rock-salt NaCl: theory against experiment

C12
- measured: 12.4 GPa (single crystal, 298 K, adiabatic)
- measured: 12.8 GPa (halite, single crystal, 298 K)
- calculated, MACE-MPA-0 (machine-learned potential): 9.7 GPa
- calculated, optB88-vdW: 11 GPa
- calculated, PBE0: 12.1 GPa
- calculated, SCAN: 12.4 GPa
- calculated, rVV10: 12.4 GPa
- calculated, r2SCAN: 11.7 GPa
- calculated, vdW-DF3-opt2: 11 GPa
- calculated, HSE06: 12.1 GPa
- calculated, PET-OMAD-S (machine-learned potential): 10.94 GPa
- calculated, BLYP: 12.2 GPa
- calculated, PBE: 11.84 GPa
- calculated, PBEsol: 11.34 GPa
- calculated, vdW-DF-cx: 9.2 GPa
- calculated, SevenNet-0 (machine-learned potential): 13.87 GPa

Lattice thermal conductivity at 300 K
- measured: 6.5 W/(m K) (thermal conductivity, rocksalt, 300 K)
- measured: 6.3 W/(m K) (thermal conductivity, rock salt, 273 K, pressed at 8000 atm)
- measured: 7.1 W/(m K) (thermal conductivity, 300 K)
- measured: 7 W/(m K) (thermal conductivity, 255 K)
- calculated, PBEsol: 5.311 W/(m K)
- calculated, PET-OMAD-S+D3(BJ) (machine-learned potential): 7.28 W/(m K)
- calculated, r2SCAN: 6.565 W/(m K)
- calculated, PET-MAD-S 1.6 (machine-learned potential): 5.287 W/(m K)

LO phonon
- measured: 265 cm⁻¹ (derived from TO frequency and measured dielectric constants, Lyddane-Sachs-Teller relation)
- calculated, HSEsol: 261 cm⁻¹
- calculated, RPBE: 234 cm⁻¹
- calculated, PBE: 246 cm⁻¹
- calculated, HSE06: 254 cm⁻¹
- calculated, B3LYP: 248 cm⁻¹
- calculated, r2SCAN0: 265 cm⁻¹
- calculated, PBEsol: 255 cm⁻¹
- calculated, LDA: 270 cm⁻¹
- calculated, r2SCAN+D3: 270 cm⁻¹
- calculated, r2SCAN+rVV10: 269 cm⁻¹
- calculated, r2SCAN: 260 cm⁻¹
- calculated, HSE06+D3: 275 cm⁻¹
- calculated, PBE0: 255 cm⁻¹
- calculated, revPBE+D3: 267 cm⁻¹

C11
- measured: 49 GPa (rock-salt, 298 K)
- calculated, vdW-DF-cx: 54.7 GPa
- calculated, revTPSS: 51.5 GPa
- calculated, LDA: 70.65 GPa
- calculated, PBEsol: 55.26 GPa
- calculated, SevenNet-l3i5 (machine-learned potential): 46.4 GPa
- calculated, optB88-vdW: 60.2 GPa
- calculated, optB86b-vdW: 59.1 GPa
- calculated, vdW-DF3-opt2: 60.6 GPa
- calculated, PBE0: 51.2 GPa
- calculated, AM05: 45.9 GPa
- calculated, BLYP: 41.4 GPa
- calculated, r2SCAN: 59.7 GPa
- calculated, PBEsol+SOC: 55.34 GPa
- calculated, HSE06: 50.7 GPa

Band gap
- measured: 8.6 eV (NaCl structure)
- measured: 8.8 eV (single crystal, approximate, from Wannier-Mott exciton series limit)
- calculated, DD-RSH-CAM, on the r2SCAN structure: 9.03 eV
- calculated, GW (G0W0@r2SCAN): 8.62 eV
- calculated, BLYP: 4.93 eV
- calculated, G0W0@PBE, on the r2SCAN structure: 8.19 eV
- calculated, PBEsol: 5.00 eV
- calculated, r2SCAN: 6.01 eV
- calculated, LDA: 5.04 eV
- calculated, vdW-DF-C09: 5.23 eV
- calculated, HSE06: 6.56 eV
- calculated, GW (G0W0@LDA): 8.08 eV
- calculated, PBE0: 7.18 eV
- calculated, GW (G0W0@PBE): 8.07 eV
- calculated, LAK, on the r2SCAN structure: 6.08 eV
- calculated, PBE: 5.01 eV

Entropy at 300 K
- measured: 72.5 J/(mol K) (standard entropy, halite, 298 K)
- measured: 72.38 J/(mol K) (standard entropy, 298 K)
- calculated, LDA: 67.96 J/(K mol NaCl)
- calculated, PET-OMAD-S (machine-learned potential): 72.32 J/(K mol NaCl)
- calculated, PBEsol: 71.8 J/(K mol NaCl)
- calculated, PBE: 74.3 J/(K mol NaCl)